* Na2CaCeTe4 (space group P2/m, monoclinic): r²SCAN+rVV10 formation energy -1.45 eV per atom
* SrCuScSe2S (space group Cmcm, orthorhombic): r²SCAN square root of the per-axis mean-square displacement (MSD) of Sr at 298 K 0.103 angstrom, square root of the per-axis mean-square displacement (MSD) of Cu at 298 K 0.110 angstrom, square root of the per-axis mean-square displacement (MSD) of Sc at 298 K 0.089 angstrom, square root of the per-axis mean-square displacement (MSD) of Se at 298 K 0.087 angstrom, square root of the per-axis mean-square displacement (MSD) of S at 298 K 0.085 angstrom
* KLi2As (space group Pmmn, orthorhombic): GGA-PBEsol lowest optical-branch frequency at the BZ center (negative for an imaginary mode) 78.45 cm⁻¹, orientation-averaged phonon thermal conductivity at 300 K 2.437 W m-1 K-1, average lattice thermal conductivity of the isotopically pure crystal at 300 K 2.469 W m-1 K-1
* Sr3V(BO3)3 (space group R-3): r²SCAN+U shifted to the HSE06 gap direct absorption onset at α = 1 μm⁻¹ 5.01 eV, computed optical absorption onset relative to E_g 1.79 eV, direct absorption onset at α = 10 μm⁻¹ 7.05 eV, direct absorption coefficient at 589 nm 0.00 per μm, ideal solar cell efficiency η (thickness L = 0.5 μm, direct absorption) 0.2 %
* MgPtSi (space group Pnma, orthorhombic): r²SCAN (remark: metallic, and in good metals electrons carry most of the heat) K/G 3.57, longitudinal sound velocity v_L 4.58 km s⁻¹, transverse acoustic velocity 2.07 km s⁻¹, mean sound speed 2.33 km s⁻¹, Debye temperature 275 K, κ_min 0.76 W m-1 K-1
* TmPd2Si2 (space group I4/mmm), (001) surface, ending in half a plane of Tm over Si: r²SCAN mean tensile surface stress (τ_11 + τ_22)/2 0.8 N/m
* GaN–Ga0.6P0.4O1.9 interface: r²SCAN with hybrid band edges (remark: a learned potential made the glass) hole injection barrier 1.877 eV
* Hf4ZnAlC2 (space group P-6m2, hexagonal): r²SCAN C11 296 GPa, C12 81.3 GPa, C13 65.0 GPa, C33 244 GPa
* Ra2AcIrO6 (space group R-3, rhombohedral): r²SCAN magnetic moment at the Ir site 0.88 μ_B, magnetic moment at the O site 0.11 μ_B
* AlCrTiO6 (space group P42nm): r²SCAN+U volume dependence of the magnetic moment, ∂ln m/∂ln V 2.65, bulk modulus 235 GPa
* CdZnAs2P2 (space group C2221): r²SCAN atomic volume 21.9 A^3/atom
* SmZnPO (space group R-3m): r²SCAN (remark: 4f levels left out) band gap pressure coefficient 13.4 meV/GPa, computed V(dE_g/dV) -1.43 eV, computed direct band gap deformation potential ∂E_g,dir/∂ln V -1.92 eV, bulk modulus 107 GPa
* Sc3.75Al0.25C3 (space group I-43d, cubic), random solid solution: r²SCAN energy of mixing -14.3 meV per atom, solid-solution interaction parameter W -0.428 eV per shared site, mass per unit volume 3.79 g/cm^3, volume in excess of the Vegard's law prediction 1.0 %
* calcite-type GaBO3 (space group R-3c), (10-11) surface, ending in half a plane of Ga over O, from the bulk band edges: r²SCAN surface electron affinity (EA) 3.80 eV
* Ti24Ge8C16O (space group P-6m2, hexagonal), treated as non-magnetic: r²SCAN atomic volume 12.1 A^3/atom
* strontium tantalum oxynitride (space group Cc, monoclinic): r²SCAN (remark: signs depend on the cell's orientation) Pockels coefficient r23 16.3 pm/V, Pockels coefficient r42 15.9 pm/V, Pockels coefficient r62 -12.7 pm/V, Pockels coefficient r53 -12.3 pm/V
* YFe2GeC (space group Cmcm, orthorhombic): r²SCAN rigidity modulus 77 GPa, elastic modulus (E) 194 GPa
* Li2Y2Ge3 (space group Cmcm): r²SCAN product of resistivity and electron mean free path along the least favourable axis 108 ×10⁻¹⁶ Ω m²
* Sr2LuFeO6 (space group Fm-3m, cubic): r²SCAN electron band mass 0.87 m0
* SrMg2Ir2 (100) (space group I4/mmm, tetragonal), 6.5 Å slab: r²SCAN workfunction 3.94 eV
* (H3O)I·2H2O (space group Cc, monoclinic): r²SCAN+rVV10 shifted to the HSE06 gap static index of refraction (electronic only) 1.70, electronic dielectric constant 2.91, refractive index at a wavelength of 589 nm 1.74, zero-frequency electronic birefringence Δn(0) 0.012, Δn(589 nm) 0.009, V_d 33
* MnGa2Se4 (space group I-42m): r²SCAN computed band-gap energy 1.25 eV; vs lab value: MnGa2Se4 (I-4): band gap 2.5 eV (single crystal, 298 K, optical absorption edge)
* ordered Mg0.2Hg0.8S0.2Te0.8 (space group Imm2, orthorhombic): PBEsol+D3(BJ) (remark: doubtful: it includes the strain energy of another functional's geometry) formation energy -0.25 eV per atom
* Sr2Co3O5 (space group Immm): GGA-PBEsol magnetization M 0.70 μ_B/atom
* CaLaPd4In2 (space group P-6m2): r²SCAN absorption cross section per unit volume of a small sphere in water from 400 to 700 nm 28 μm²/μm³, absorption cross section per unit volume of a small sphere in water from 700 to 1350 nm 5.5 μm²/μm³
* NbMo3Co3 (space group P-6m2, hexagonal), uniaxial strain ∥ [11-20]: -0.75%: PET-OMat-S (machine-learned potential) strain energy per atom 0.784 meV per atom, tension-positive uniaxial stress -2.443 GPa
* MgCdZn4Se2Te4 (space group C222, orthorhombic): r²SCAN orientationally averaged effective hole mass (harmonic average) 0.285 m0, highest Γ-point phonon frequency of the simulation cell 288.2 cm⁻¹, mixing enthalpy with respect to I-4m2 CdZn2SeTe2 and I-4m2 MgZn2SeTe2 -0.513 meV per atom
* Ca2N2F (space group C2/c), at 300 K: r²SCAN size of cubic forces relative to harmonic forces in per cent for classical thermal motion 19, four-phonon percentage of the total scattering rate of heat-carrying phonons 8, off-diagonal contribution to lattice thermal conductivity in percent 3
* Ca6ZrSe8 (space group Fm-3m, cubic), (111)-plane biaxial strain: +1.2%: r²SCAN unit-cell parameter a 11.84 angstrom, mass per unit volume 3.857 g/cm^3, average nearest-neighbour interatomic distance 2.855 angstrom, shortest Zr–neighbor distance in the first coordination shell 2.739 angstrom, longest Zr bond length in the first coordination shell 2.739 angstrom, (111) out-of-plane strain -0.849 %
* CsHf4Ti2Si10Te2 (space group Pmm2, orthorhombic): r²SCAN+rVV10 bulk elastic modulus 98 GPa
* AgAuCu4 (space group Amm2, orthorhombic), SL with (m, n) = (1, 1): DFT-LDA mean density of states in a window of roughly ±0.4 eV centred on E_F 0.282 states/eV per atom
* Hf4AsTe5 (space group C2/m, monoclinic): r²SCAN+rVV10 d_NN(Hf–As) 2.61 angstrom, d_NN(Hf–Te) 2.85 angstrom